At the vdW-DF-cx level, orthorhombic YCu2 (Imma) shows an energy of formation of -0.28 eV per atom. According to DFT-r2SCAN, cristobalite-type PNO (I2_12_12_1) (+0.8% [100] uniaxial strain) has a volume of 12.5 Å³ per atom. At the HSE06 with spin–orbit coupling level, orthorhombic AgInTeSe (I2_12_12_1) shows a undoped Seebeck coefficient (600 K) of -497 μV/K and a undoped Seebeck coefficient (900 K) of -330 μV/K. At the r2SCAN with HSE06 band edges level, Tl3Ta on top of amorphous HfO2 (remark: a learned potential made the glass; doubtful) shows a hole barrier of 4.011 eV. According to DFT-HSE06, trigonal Ni9GaGe2 (P-3m1) (remark: doubtful) has a volume of 11.3 Å³ per atom. At the DFT-r2SCAN level, PtSi deposited on GaSb (100) shows an interface energy of 0.470 J/m². At the r2SCAN+U level, orthorhombic Cu5ZnTi4Ta4O24 (P222) shows a volume of 10.9 Å³ per atom. At the HSE06 with spin–orbit coupling level, holes in the valence band of triclinic CaS2O3·6H2O (P-1) (remark: The holes are so heavy that they may hop rather than move in bands, which the calculation assumes) shows a highest power factor over relaxation time (300 K) of 1.9 ×10¹⁰ W/(m K² s), a highest power factor over relaxation time (600 K) of 1.6 ×10¹⁰ W/(m K² s) and a highest power factor over relaxation time (900 K) of 1.4 ×10¹⁰ W/(m K² s). According to TPSS, tetragonal In3Ga2Al2N7 (I-4m2) (remark: doubtful: it includes the strain energy of another functional's geometry) has an energy of formation of -0.46 eV per atom. According to DFT-r2SCAN, AgC3O5N5 (P21/c) has a gap slope with pressure of -70.8 meV/GPa, a calculated gap slope with log volume of 0.59 eV, a calculated least direct gap slope with log volume of 0.57 eV and a hydrostatic bulk modulus of 8.3 GPa. According to DFT-r2SCAN, Ca2Zn5Sn (Cmcm) has a unscreened plasma energy of free electrons of 3.89 eV, a least unscreened plasma energy over polarisations of 3.38 eV, a lowest plasmon of 12.10 eV, a plasmonic quality −ε1/ε2 at 633 nm of 0.22, a sunlight absorbed by an opaque piece of 36 % and a daylight through a 10 nm film of 25 %. According to DFT-PBEsol, orthorhombic Mg2GaPN4 (Pmn2_1) (+0.8% equibiaxial strain in (001)) has a lowest optical phonon at the zone centre (negative if imaginary) of 148.2 cm⁻¹, a mean electronic relative permittivity of 4.758 and a long-wavelength refractive index (mean over directions) of 2.181. At the GFN1-xTB (tight binding) level, tetragonal V3CrC4 (P4/mmm) shows a shear modulus (Hill average) of 115.1 GPa, a Young's modulus (Hill average) of 299.5 GPa, an elastic constant C11 of 388.6 GPa, an elastic constant C12 of 233.0 GPa, an elastic constant C13 of 138.3 GPa and an elastic constant C33 of 468.8 GPa. According to DFT-r2SCAN, CoNi (P-6m2) has a permittivity at 633 nm (ε1) of -7.3 and a permittivity at 633 nm (ε2) of 35. According to r2SCAN+rVV10, 119Sn Mössbauer spectroscopy of tetragonal CdIn2SnBr6 (P4mm) has an isomer shift against CaSnO3 or SnO2 (Sn) of 4.09 mm/s, a quadrupole splitting (Sn) of 0.52 mm/s, a field gradient Vzz (Sn) of -6.30 ×10²¹ V/m² and a field gradient's asymmetry (Sn) of 0.00. According to DFT-r2SCAN, tetragonal Y3CuAl2 (P4/mmm) has a mean Bader basin volume (Y) of 17.4 Å³, a mean Bader basin volume (Cu) of 24.6 Å³ and a mean Bader basin volume (Al) of 29.6 Å³. According to r2SCAN+rVV10, C15H14O2 (P-1) has an elastic constant (C45) of 0.4 GPa, an elastic constant (C46) of 0.3 GPa and an elastic constant (C56) of 1.1 GPa. At the DFT-r2SCAN level, monoclinic Mg8Ir2Ga (C2/m) shows a reflectance (450 nm) of 63 %, a reflectance (550 nm) of 65 %, a reflectance (633 nm) of 66 % and a reflectance (650 nm) of 66 %. At the DFT-r2SCAN level, orthorhombic Ca2Ir2Al (Immm) shows a mean Bader charge (Ca) of 1.35 e, a mean Bader charge (Ir) of -2.17 e and a mean Bader charge (Al) of 1.64 e. At the DFT-r2SCAN level, orthorhombic Ca8Mg2NiPt (Imm2) (wavelength: 633, thickness: 10) shows a yellowness b* of 7, a chroma C* of 7, a share of sunlight that a flat surface absorbs of 30 %, a transmittance of daylight through a film 10 nm thick of 47 %, a width of the hyperbolic range of photon energy of 0.00 eV and a contrast of the reflectance between polarisations at 633 nm of 1 points. According to DFT-r2SCAN, the cubic MnV4Se8 (111) surface (F-43m) (top layer V, then 3 Se, from the bulk band edges) has a surface ionization energy of 4.35 eV. At the r2SCAN+rVV10 level, triclinic TlAgUSe4 (P-1) shows a sizes of spin moments (with spin-orbit coupling, U) of 1.56 μB and a net spin moment (with spin-orbit coupling) of 1.39 μB per formula unit. According to DFT-r2SCAN, hexagonal Hf3Ru3Ge2Si (P-62m) has a reflectance (450 nm) of 49 %, a reflectance (550 nm) of 51 %, a reflectance (633 nm) of 50 % and a reflectance (650 nm) of 49 %. According to M06-HF, orthorhombic BaCu2Se2 ((001) biaxial strain, ε_∥ = +2.4%, ε_⊥ = 0) has a calculated smallest direct gap of 6.969 eV. As measured, unstrained BaCu2Se2 (Pnma) has a band gap of 1.63 eV (diffuse reflectance).